Calculated properties

When RbLi6(BO3)2F in Pnma, orthorhombic (at 300 K) is calculated with r²SCAN, the phonon frequency below which 50% of the heat is carried is 78 1/cm and the phonon frequency below which 90% of the heat is carried is 271 1/cm.
When PbRh2S6 in P-31m, trigonal is calculated with r²SCAN, the volume is 19.4 Å³/atom.
When LaZrNi10 in Pmmm, orthorhombic is calculated with r²SCAN, the electric field gradient Vzz at La is 7.37 ×10²¹ V/m², the La-site field-gradient asymmetry parameter is 0.34, the magnitude of e²qQ/h at the La site is 36.7 MHz, the highest pure quadrupole resonance frequency of lanthanum is 7.78 MHz, the electric field gradient Vzz at Zr is 9.31 ×10²¹ V/m² and the Zr-site field-gradient asymmetry parameter is 0.14.
We ran rVV10 on Hf2SnSSe5 in P3m1 and found that its lowest optical phonon frequency at Γ (imaginary shown as negative) is 17.27 1/cm.
We ran r²SCAN on FeGa in R-3m, rhombohedral (at 300 K) (remark: metallic, and in good metals electrons carry most of the heat; the lattice part leaves out scattering by electrons, so may be too high) and found that its a-axis phonon thermal conductivity κph is 2.3 W/(m K), its b-axis lattice thermal conductivity is 2.3 W/(m K) and its lattice thermal conductivity along the c axis is 3.0 W/(m K).
We ran r²SCAN with HSE06 band edges on a Sn dopant on a Bi site in Aurivillius-phase strontium bismuth niobate in Cmc2_1, orthorhombic and found that its ε(+1/-1) − Ev is 2.47 eV and its Ec − ε(+1/-1) is 1.17 eV.
When Cs2NaSbCl6 double perovskite in Fm-3m, cubic is calculated with r²SCAN+rVV10, the electric field gradient Vzz at Cs is 0.00 ×10²¹ V/m², the electric field gradient Vzz at Na is 0.00 ×10²¹ V/m², the electric field gradient Vzz at Sb is 0.00 ×10²¹ V/m², the electric field gradient Vzz at Cl is 9.98 ×10²¹ V/m², the Cl-site field-gradient asymmetry parameter is 0.00 and the magnitude of e²qQ/h at the Cl site is 19.7 MHz.
When La4Pd3Sn in Pmm2, orthorhombic is calculated with r²SCAN, the bulk modulus B0 is 65 GPa.
We ran r²SCAN on FePt2 in I4_1/amd, tetragonal and found that its calculated band gap is 0.00 eV.
When Mg5Ni2Ga12 in Cmmm, orthorhombic is calculated with r²SCAN, the width of the hyperbolic region is 0.00 eV and the mean imaginary dielectric constant ε₂ due to interband transitions at wavelengths of 800 to 2500 nm is 66.
We ran PBEsol on CGe2Si5 in Pmm2, orthorhombic and found that its volume is 17.7 Å³/atom.
We ran r²SCAN on Ba3AgZn3 in C2/m, monoclinic and found that its elastic stiffness constant C46 is -0.1 GPa.
We ran r²SCAN+rVV10 on CsTlSnS3 in P-1, triclinic and found that its DOS effective mass md* of the conduction band is 2.3 m_e, its effective density of states in the conduction band at 300 K is 8.7e+19 per cm³, its gap to the next-higher conduction band is 0.33 eV, its hole mass is 1.6 m_e, its hole DOS mass mdh is 1.6 m_e and its NV (300 K) is 5.1e+19 per cm³.
We ran r²SCAN on Cd2ZnBr6 in P-31m, trigonal and found that its calculated minimum direct band gap is 3.68 eV.
When Zn2PtO4 in P4_122, tetragonal is calculated with r²SCAN, the volumetric mass density is 8.31 g/cc, the decomposition energy (negative if stable) is -30 meV atom⁻¹ and the cohesive energy Ec is 4.09 eV atom⁻¹.
When Sc2Rh5SnSi2 in P4/mbm, tetragonal is calculated with r²SCAN, the scandium 3d occupation number per atom is 1.7, the normalized first moment of the occupied Sc 3d projected density of states about EF is -2.86 eV, the rhodium 4d occupation number per atom is 8.4, the normalized first moment of the occupied Rh 4d projected density of states about EF is -3.27 eV, the tin 5s occupation number per atom is 1.3 and the normalized first moment of the occupied Sn 5s projected density of states about EF is -8.54 eV.
We ran r²SCAN+rVV10 on CrMo2N6H6 in P6_3/mcm, hexagonal and found that its E_form is -0.50 eV atom⁻¹.
When La2Ni4CuSi3 in P-4m2 (-1.5% biaxial strain in the (110) plane) is calculated with PBEsol, the power reflection coefficient at 589 nm is 53.33 %, the refractive index at 589 nm is 2.551, the extinction coefficient k at 589 nm is 3.042, the refractive index at 193 nm is 1.629 and the extinction coefficient k at 193 nm is 1.886.
When Zn2Ga4Al5 in P-1, triclinic is calculated with r²SCAN, the density of states at the Fermi level is 0.32 per eV per atom.
We ran r²SCAN+U on Li2FeSiO4 in Pnma and found that its energy above hull (E_hull) is 6 meV atom⁻¹ and its volumetric mass density is 3.21 g/cc.
We ran r²SCAN+rVV10 on LiPaCl6 in C2/m and found that its elastic stiffness constant C11 is 37.4 GPa, its elastic stiffness constant C12 is 5.9 GPa, its elastic stiffness constant C13 is 14.7 GPa, its elastic stiffness constant C22 is 21.3 GPa, its elastic stiffness constant C23 is 5.6 GPa and its elastic stiffness constant C33 is 39.6 GPa.
When Ag2GeS3 in Imm2, orthorhombic is calculated with r²SCAN (remark: without LO-TO splitting), the top zone-centre optical mode is 418 1/cm.
When LaHfTaO6 in P-31c, trigonal (at 600 K) is calculated with r²SCAN, the phonon frequency below which 50% of the heat is carried is 53 1/cm and the phonon frequency below which 90% of the heat is carried is 173 1/cm.
We ran r²SCAN on K2PtO2 in Immm, orthorhombic and found that its cohesion energy calculated with SO coupling is 3.71 eV atom⁻¹.
When AlTaO4 in Pnc2 (at 300 K) is calculated with r²SCAN, the third-order force as a percentage of the second-order force for classical thermal displacements is 12, the percentage of the inverse lifetime of heat-carrying phonons due to four-phonon collisions is 3 and the coherences' conductivity κC as a percentage of total lattice thermal conductivity is 6.
We ran AM05 on HfAu2 in I4/mmm, tetragonal and found that its net magnetization is 0.00 μB per atom.
We ran r²SCAN+rVV10 on SrAuAs in P-6m2, hexagonal and found that its elastic stiffness constant C11 is 151 GPa, its elastic stiffness constant C12 is 65.3 GPa, its elastic stiffness constant C13 is 29.2 GPa, its elastic stiffness constant C33 is 84.8 GPa and its elastic stiffness constant C44 is 29.7 GPa.
We ran HSE06 on BaNb2O3(PO4)2 in R-3m and found that its calculated minimum direct band gap is 3.51 eV. In experiments on it, the band gap is 3.55 eV (powder, UV/Vis spectroscopy).
When a slab cut parallel to the (0001) plane of NbAu4 (about 12 Å thick ({111} on the underlying cubic axes), with Ag for the outermost Au) is calculated with MGGAC, the electron work function is 4.36 eV.
We ran r²SCAN on LiSAF in P2_1/c, monoclinic and found that its elastic stiffness constant C11 is 106 GPa, its elastic stiffness constant C12 is 43.3 GPa, its elastic stiffness constant C13 is 58.3 GPa, its elastic stiffness constant C22 is 46.8 GPa, its elastic stiffness constant C23 is 23.7 GPa and its elastic stiffness constant C33 is 83.2 GPa.
When AgCN4H4 in P-1, triclinic is calculated with r²SCAN+rVV10 and r²SCAN, the dimensionless Fröhlich coupling strength for electrons is 4.58, the conduction-band polaron binding energy is 114 meV, the hole Fröhlich coupling constant is 4.94, the polaronic binding energy of a hole is 126 meV and the mean energy of the longitudinal polar phonons is 24 meV.
We ran r²SCAN on Mg2Ir2PdZn5 in P4/mbm, tetragonal and found that its ρλ along the worst axis is 18.1 ×10⁻¹⁶ Ω m².